[r2SCAN] orthorhombic NiPd5Au6 (Immm, orthorhombic): volume per atom = 15.9 Å³ per atom
[BEEF-vdW] Ru4RhNi (P3m1): volume per atom = 13.6 Å³ per atom
[EAM (force field)] rhombohedral Ta2WCo9 (R3m, rhombohedral), ε_biax = +1% in the (10-10) plane: volume per atom = 12.3 Å³ per atom
[r²SCAN+U] trigonal GdFePoO6 (P-31c, trigonal): volume per atom = 13.4 Å³ per atom
[PET-MAD-S 1.6 (machine-learned potential)] monoclinic Ag2Al2S3Te (C2, monoclinic), uniaxial strain ∥ [001]: -0.8%: volume per atom = 23.3 Å³ per atom
[r2SCAN] orthorhombic YPtZn2 (Cmcm, orthorhombic): volume per atom = 18.2 Å³ per atom
[PBEsol] orthorhombic Al3NPAs (Imm2, orthorhombic), at a pressure of 2.5 GPa: volume per atom = 16.6 Å³ per atom
[r2SCAN] monoclinic BaSrCaMgCd2Sb2As2 (Cm, monoclinic), 2:2 superlattice: volume per atom = 28.9 Å³ per atom
[r2SCAN] trigonal Sc2MgZn3 (P-3m1, trigonal): volume per atom = 17.9 Å³ per atom
[r²SCAN+rVV10] rhombohedral Hg5Te4S (R3m, rhombohedral): volume per atom = 32.8 Å³ per atom
[r²SCAN+D3(BJ)] monoclinic HfSnZrSe5Te (Cm, monoclinic): volume per atom = 27.1 Å³ per atom
[r2SCAN] monoclinic Li2Pd5P3 (C2/c, monoclinic): volume per atom = 15.3 Å³ per atom
[r2SCAN] monoclinic Sr3Ag7Sb4 (C2/m, monoclinic): volume per atom = 24.4 Å³ per atom
[r2SCAN] rhombohedral La2CuZnO6 (R-3, rhombohedral): volume per atom = 11.7 Å³ per atom
[r2SCAN] AlB2-type ScB2 (P6/mmm), -0.8% biaxial strain in the (0001) plane: volume per atom = 9.9 Å³ per atom [experiment: unstrained ScB2 (P6/mmm): volume 10.08 Å³/atom (diffraction)]
[PBEsol] Sc4S (Cmce): volume per atom = 22.2 Å³ per atom